MnNi5 (Cmmm); r²SCAN+DMFT at 600 K with a fixed double counting; magnetic ions' share of the states at the poorer edge of the gap by DMFT, taken as 0 if there is no gap or a wide band sets it: 0.00 %
AgWCl6 (P-1); r²SCAN+U+rVV10; formation energy: -0.87 eV per atom
SrBi2O6 (P-31m); HSE; calculated smallest direct gap: 2.912 eV
MgAl2Se4 (I-42m), under biaxial strain of +1.5% in the (001) plane; GGA-PBEsol; lowest optical phonon at the zone centre (negative if imaginary): 87.47 cm⁻¹; mean electronic relative permittivity: 5.755; long-wavelength refractive index (mean over directions): 2.399; birefringence (extraordinary less ordinary index): -0.088
SrMg2V2O8 (I4_1cd); r²SCAN; mean phonon frequency (Sr): 103 cm-1; mean phonon frequency (Mg): 321 cm-1; mean phonon frequency (V): 426 cm-1; mean phonon frequency (O): 445 cm-1
FeSnF6 (P-1); r²SCAN+U; calculated band gap: 1.88 eV
CaEu2Al6Ge6 (P-31m); GGA-PBEsol; lattice constant a: 7.269 Å; lattice constant c: 6.980 Å; density: 4.896 g/cm³; mean distance to the nearest neighbour: 2.634 Å; shortest distance from Al to its first shell of neighbours: 2.538 Å; longest distance from Al to its first shell of neighbours: 2.611 Å
Al2Se3 (P3m1), evaluated at temperature T = 300 K; r²SCAN+rVV10; frequency below which heat is carried (50%): 71 cm-1; frequency below which heat is carried (90%): 120 cm-1
K2Ag2TiS4 (P1); MACE-MPA-0 (machine-learned potential); shear modulus (Hill average): 6.86 GPa; Young's modulus (Hill average): 17.77 GPa; highest zone-centre vibration of the computed cell: 452.7 cm⁻¹; energy relative to the C222 order with 100% unlike pairs: 78.09 meV/atom; Poisson's ratio (Hill average): 0.296; longitudinal speed of sound in a polycrystal: 2.712 km/s
MgSb2F12 (P-1); r²SCAN+rVV10; rms displacement at 298 K (Mg, a): 0.101 Å; rms displacement at 298 K (Mg, b): 0.094 Å; rms displacement at 298 K (Mg, c): 0.109 Å; rms displacement at 298 K (Sb, a): 0.097 Å; rms displacement at 298 K (Sb, b): 0.091 Å; rms displacement at 298 K (Sb, c): 0.100 Å
BaSrRu2Ge2 (P4mm); r²SCAN; mean Bader basin volume (Ba): 32.4 Å³; mean Bader basin volume (Sr): 23.7 Å³; mean Bader basin volume (Ru): 19.9 Å³; mean Bader basin volume (Ge): 27.3 Å³
KGaAl2Br8 (R-3); r²SCAN+rVV10; formation energy: -1.28 eV per atom
ordered Mg0.25Zn0.75Te (I-42m); HSE; calculated least direct gap: 2.46 eV; calculated band gap with spin-orbit coupling: 2.16 eV; calculated least direct gap with spin-orbit coupling: 2.16 eV [experiment: Mg0.25Zn0.75Te (alloy, F-43m): band gap 2.4 eV (UV-vis-NIR transmittance)]
AlPO4 (P2_1/c); r²SCAN; bulk modulus: 13 GPa [experiment: AlPO4 (berlinite, P3121): bulk modulus 36 GPa (single crystal, isothermal, K' assumed 4, diamond anvil cell XRD)]
ordered Hg0.5Zn0.5Se (Pna2_1), N_{Se} center, 4a position (0.07, 0.61, 0.65), optimal growth conditions for forming this defect; r²SCAN+rVV10 with HSE06 band edges; formation energy with Fermi level at valence band top (charge 0): 3.90 eV; formation energy with Fermi level at valence band top (charge -1): 3.95 eV
KVBrCl4 (C2/m); r²SCAN+U+rVV10; effective density of valence states at 300 K: 2.2e+20 per cm³; distance to the next valence band of its spin: 0.04 eV; distance to the valence top of the other spin: 0.41 eV